Compound; Symmetry; Method; Result; expt.
Ga1 Li1 O2; Pmc21; r2SCAN; V/N 11 Å3/atom; Ga1 Li1 O2 (Pna21): volume = 10.75 Å³/atom (diffraction)
Hf1 N3 Ta2; P-6m2; PET-OMat-S (machine-learned potential); "Hill shear modulus 140.0 GPa; aggregate Young's modulus Y (VRH) 361.6 GPa; single-crystal elastic constant C11 422.7 GPa; single-crystal elastic constant C12 158.2 GPa; single-crystal elastic constant C13 235.7 GPa; single-crystal elastic constant C33 558.6 GPa"; -
Al3 Co3 Cr2 O12; R3; r2SCAN+U; calculated band-gap energy 2.4 eV; -
PNCl2; Cmc21; r2SCAN+D4; mass density 2.07 g/cc; PNCl2 (phase not stated): density = 2.18 g/cm³ (293 K)